Calculated properties

When AgInTe2 (I-42d) is measured, the volume is 33.02 Å³/atom (diffraction). Within DFT (r2SCAN), the silver indium telluride AgInTe₂ (Fm3̄m, No. 225) is found to have an atomic volume of 26.2 Å³ per atom.
the thallium gold fluoride TlAuF₄ (P4/mbm, No. 127) was studied in DFT (r2SCAN), where its atomic volume equals 18.4 Å³ per atom.